{"compound": "ZrNbS4", "space_group": "P2/m", "method": "DFT (r2SCAN)", "mass per unit volume [g/cm^3]": 3.94, "formation energy with respect to competing phases [meV per atom]": 65, "energy of cohesion [eV/atom]": 5.43, "N(E_F) [per eV per atom]": 0.42}
{"compound": "lithium borocarbide (LiBC)", "space_group": "P63/mmc", "system": "+0.5% uniaxial deformation along [1-100]", "method": "DFT (PBEsol)", "Hill shear modulus [GPa]": 135.3, "E_VRH [GPa]": 313.8, "strain-induced change in total energy [meV per atom]": 0.338, "uniaxial tensile stress (negative in compression) [GPa]": 3.168, "VRH Poisson's ratio": 0.160}
{"compound": "Ir3NiHf4", "space_group": "Amm2", "method": "DFT (r2SCAN)", "mass per unit volume [g/cm^3]": 16.09, "formation energy with respect to competing phases [meV per atom]": 20, "energy of cohesion [eV/atom]": 7.33, "N(E_F) [per eV per atom]": 0.32}
{"compound": "AgLiSb", "space_group": "F-43m", "method": "DFT (r2SCAN)", "ΔH_f [eV/atom]": -0.24}
{"compound": "LiI", "space_group": "Fm-3m", "system": "-1.5% biaxial strain in the (001) plane", "experiment": "unstrained LiI (Fm-3m): band gap = 6.4 eV", "method": "GW (G₀W₀@PBE)", "calculated band gap [eV]": 5.84}
{"compound": "cubic strontium fluoride", "experiment": "Poisson's ratio = 0.29, longitudinal speed of sound = 5.228 km/s (260 K, Hill average of single-crystal elastic constants), transverse speed of sound = 2.84 km/s (fluorite, polycrystal), Debye temperature = 382 K (fluorite, low-temperature limit)", "method": "PET-OMAD-S (machine-learned potential)", "VRH Poisson's ratio": 0.293, "polycrystalline longitudinal sound velocity [km s⁻¹]": 5.267, "transverse sound velocity v_t of the polycrystalline aggregate [km s⁻¹]": 2.848, "θ_D from elastic constants [K]": 376.4}
{"compound": "AlSrGeH", "space_group": "P3m1", "system": "biaxially strained by +2% in the (0001) plane, cell otherwise fixed", "method": "DFT (PBEsol)", "hole eff. mass (directional harmonic avg.) [mₑ]": 0.719, "strain-induced change in total energy [meV per atom]": 8.028, "⟨σ_∥⟩ (tension positive) [GPa]": 3.296}
{"compound": "lead sulfite (PbSO3)", "space_group": "P21/m", "method": "DFT (r2SCAN)", "effective hole mass m_h* along the direction of largest mass [mₑ]": 5.119, "separation ΔE between the top valence band and the next lower band at the hole band edge [eV]": 0.44, "average effective mass of the heavier carrier [mₑ]": 1.93, "⟨m*⟩(heavier carrier)/⟨m*⟩(lighter carrier)": 2.54}